Hf2Cu3Au (space group P4mm) / r2SCAN / volume magnetization μ0M: 0.067 T / spin polarization ratio at the Fermi level: 1 %
Mn5Pd10In4Sb (space group R-3m, #166) / r²SCAN + SOC / magnetocrystalline anisotropy K: -0.024 MJ/m³ / E_MAE: -0.0098 meV per magnetic atom / μ₀M_spin: 0.79 T
LaAsTe (space group Pnma, #62) / r²SCAN + SOC (remark: The undoped crystal's own electrons and holes change the coefficient by 10 μV/K or more up to 10¹⁸ per cm³ at 300 K, up to 10¹⁹ at 600 K and up to 10²⁰ at 900 K, and the second set's often at heavier doping and lower temperature too. Those values hang on the gap, and on giving electrons and holes the same relaxation time. r2SCAN usually makes a gap too narrow. HSE06 gives these bands a gap of 0.39 eV) / Seebeck coefficient along a at zero doping and T = 600 K: 38 uV/K / Seebeck coefficient along a at zero doping and T = 900 K: 48 uV/K / Sb (undoped, 300 K): -49 uV/K / Sb (undoped, 600 K): -22 uV/K / Sb (undoped, 900 K): -22 uV/K
Al2GeS (space group I-42d, #122) / r²SCAN+rVV10 / elongation ratio of the Wulff shape: 1.1 / flatness of the Wulff construction: 1 / percentage of total facet area from the dominant form in the equilibrium morphology: 45 % / area-weighted mean surface energy from the Wulff construction: 0.95 J/m^2 / E_f of a 5 nm nanoparticle: -0.336 eV/atom / ECS sphericity: 0.95
K2EuSi4O10 (space group P-1) / r2SCAN / Vzz(Eu): 17.9 ×10²¹ V/m² / EFG asymmetry parameter η at the Eu site: 0.46 / magnitude of the Eu quadrupole coupling constant: 391 MHz / highest ν_NQR(Eu): 113 MHz
EuMn2P2 (space group P-3m1, #164) / r2SCAN / computed energy gap: 0.0 eV [expt.: EuMn2P2 (trigonal CaAl2Si2-type, P-3m1): band gap = 0.68 eV (single crystal, 300 K, FTIR transmission)]
MgCu2SiSeTe3 (space group Cm, #8), (001) in-plane biaxial strain of +2.25%, no out-of-plane cell relaxation / BLYP / E_strain: 7.791 meV atom⁻¹ / mean in-plane stress σ∥ (positive = tensile): 1.877 GPa
La3Ni4Ga4 (space group I-43m, #217) / r2SCAN / plasma frequency: 2.45 eV / vF,rms: 2.84 ×10⁵ m/s / interconnect figure of merit ρλ: 25.2 ×10⁻¹⁶ Ω m² / spin polarisation of the current: 52 %